Laboratory data

| composition | conventional cell volume, measured |
|---|---|
| SnNCa3 (cubic antiperovskite, Pm-3m, 5 atoms per cell) | 121 Å³, or 24.20 Å³ per atom |
| Cr (α, cI2, Im-3m, 2 atoms per cell, 298 K) | 24.01 Å³, or 12.00 Å³ per atom |
| Pr3Ga5O12 (garnet, Ia-3d, 160 atoms per cell) | 1986 Å³, or 12.41 Å³ per atom |
| Gd3CoGe2 (Pnma, 24 atoms per cell, polycrystal, powder X-ray diffraction) | 544.1 Å³, or 22.67 Å³ per atom |
| ThHg2 (P63/mmc, 6 atoms per cell, diffraction) | 149.8 Å³, or 24.96 Å³ per atom |
| Gd2SiTeO4 (Pbcm, Z = 4, 153 K, diffraction) | 481.5 Å³, or 15.05 Å³ per atom |
| NiO (rock salt (B1), cubic description, Fm-3m, 8 atoms per cell, powder X-ray diffraction) | 72.92 Å³, or 9.12 Å³ per atom |
| Mn8Cl3O10 (I4/mmm, 84 atoms per cell, diffraction) | 1124 Å³, or 13.38 Å³ per atom |
| Ca7Ni4Sn13 (P4/m, Z = 1, diffraction) | 576.3 Å³, or 24.01 Å³ per atom |
| Rb2LiGaF6 (Fm-3m, Z = 4, powder, X-ray diffraction) | 553 Å³, or 13.82 Å³ per atom |
| Mo5PB2 (tetragonal Cr5B3-type (T2 phase), I4/mcm, 32 atoms per cell, 300 K, powder XRD) | 394.7 Å³, or 12.33 Å³ per atom |
| NbTe2 (C2/m, 18 atoms per cell, diffraction) | 471.6 Å³, or 26.20 Å³ per atom |
| Rb2WO4 (C2/m, 28 atoms per cell, diffraction) | 570.6 Å³, or 20.38 Å³ per atom |
| LaFeAsO (P4/nmm, Z = 2, powder, X-ray diffraction) | 142.8 Å³, or 17.84 Å³ per atom |
| Si(Bi3O5)4 (I23, 66 atoms per cell) | 1032 Å³, or 15.63 Å³ per atom |
| C3H6O4N (P-1, Z = 2, 120 K, diffraction) | 251.9 Å³, or 8.99 Å³ per atom |
| Na6MnTe4 (P63mc, 22 atoms per cell, diffraction) | 689.9 Å³, or 31.36 Å³ per atom |
| Cu3H9C18S3N9O16 (R-3, hexagonal axes, Z = 6, 293 K, diffraction) | 5311 Å³, or 15.26 Å³ per atom |
| GdH18I3O9 (Pmmn, 62 atoms per cell, diffraction) | 808.7 Å³, or 13.04 Å³ per atom |